Computed values

formula; symmetry; method; estimated energy of the first Ce³⁺ 4f–5d absorption band [eV]
stillwellite-type BaBAsO₅; -; r²SCAN+U ΔSCF, scaled to measurement; 4.41
Ba₃ScCO₃F₇; Cmcm, #63; r²SCAN+U ΔSCF, scaled to measurement; 4.35
AlMgLuCaLi₂N₄; P2₁/c, #14; r²SCAN+U ΔSCF, scaled to measurement; 1.72
La₂O₄; C2/m, #12; PBEsol ΔSCF, scaled to measurement; 3.15
Sr₂BN₂F; Pnma, #62; r²SCAN+U ΔSCF, scaled to measurement; 2.69
CaBaCsH₃S; I4mm, #107; PBEsol ΔSCF, scaled to measurement; 2.17
CaSr₂Li₄Si₂N₆; Cm, #8; r²SCAN+U ΔSCF, scaled to measurement; 1.78
Y₂Ba₉Si₆O₂₄; R3̄, #148; r²SCAN+U ΔSCF, scaled to measurement; 3.21